Simulation summary

Task: estimate the DFT (r2SCAN) result for Zn$_2$Mn$_6$CN in P4/mmm, no. 123.
Answer: Zn local moment -0.06 μB, C local moment -0.23 μB and N local moment 0.03 μB

Task: estimate the DFT (r2SCAN) result for NpKRb$_2$F$_8$ in I$\bar{4}$m2, no. 119.
Answer: Np local moment 1.79 μB

Task: estimate the r2SCAN+rVV10 result for CrPSe3 in P21/m.
Answer: Cr local moment 2.86 μB
Experiment gives CrPSe3 (C2/m) an ordered moment of 3.2 μB (for Cr, 25 K, neutron powder diffraction).

Q: What does DFT (r2SCAN) give for InPt$_4$Gd in F$\bar{4}$3m, no. 216?
A: The Gd local moment is 7.04 μB.

Task: estimate the DFT (r2SCAN) result for LiEuP3O9 in P-1.
Answer: Eu local moment 6.77 μB

Task: estimate the DFT (r2SCAN) result for KMnTeO6 in P312.
Answer: Mn local moment 1.94 μB

Q: What does r2SCAN+U give for HfFe$_2$Ba$_3$O$_9$ in P$\bar{3}$m1, no. 164?
A: The Fe local moment is 3.58 μB.

Task: estimate the DFT (r2SCAN) result for Co11Ni4 in P42/mnm.
Answer: Ni local moment 0.73 μB

Q: What does r2SCAN+U give for NiCaO$_3$ in I4/mcm, no. 140?
A: The Ni local moment is 0.99 μB.

Q: What does r2SCAN+U give for AlCrF6 in R-3?
A: The Cr local moment is 2.41 μB.

Q: What does r2SCAN+U+rVV10 give for Cu$_2$K$_2$RbCl$_6$ in C2/m, no. 12?
A: The Cu local moment is 0.31 μB.

Q: What does r2SCAN+U give for Na$_2$CaVO$_9$P$_2$ in Pnma, no. 62?
A: The V local moment is 0.73 μB.

Q: What does DFT (r2SCAN) give for InRhNiNb in F$\bar{4}$3m, no. 216?
A: The Nb local moment is 0.25 μB, the Ni local moment is 0.55 μB and the Rh local moment is 0.10 μB.

Task: estimate the r2SCAN+rVV10 result for Ag3CrSe4 in P-43m.
Answer: Ag local moment -0.07 μB, Cr local moment 2.05 μB and Se local moment -0.13 μB

Task: estimate the DFT (r2SCAN) result for SrCuZn2F8 in Cmmm.
Answer: Cu local moment 0.79 μB

Q: What does DFT (r2SCAN) give for UAg$_6$F$_{12}$ in R$\bar{3}$, no. 148?
A: The Ag local moment is 0.11 μB and the U local moment is 0.89 μB.

Task: estimate the DFT (r2SCAN) result for Pd$_6$NiCo in P4/mmm, no. 123.
Answer: Co local moment 2.30 μB and Ni local moment 1.05 μB

Task: estimate the DFT (r2SCAN) result for ScFeSi in I4/mmm.
Answer: Sc local moment -0.20 μB, Fe local moment 2.59 μB and Si local moment -0.03 μB

Task: estimate the DFT (r2SCAN) result for NpCa$_2$F$_8$ in I4/mmm, no. 139.
Answer: Np local moment 2.64 μB

Q: What does DFT (r2SCAN) give for In$_4$Ti$_2$Zr in I4/mmm, no. 139?
A: The Zr local moment is -0.17 μB and the Ti local moment is 0.71 μB.

Q: What does DFT (r2SCAN) give for FePt5Cu2 in I4/mmm?
A: The Fe local moment is 3.56 μB and the Cu local moment is 0.06 μB.

Q: What does r2SCAN+U give for FrMo(SO4)2 in P-3?
A: The Mo local moment is 1.81 μB.

Task: estimate the DFT (r2SCAN) result for ZnAg$_6$Ba$_{12}$ in Im$\bar{3}$, no. 204.
Answer: Zn local moment 0.49 μB

Q: What does DFT (r2SCAN) give for Fe3Ni2Rh in Cmmm?
A: The Rh local moment is 0.64 μB.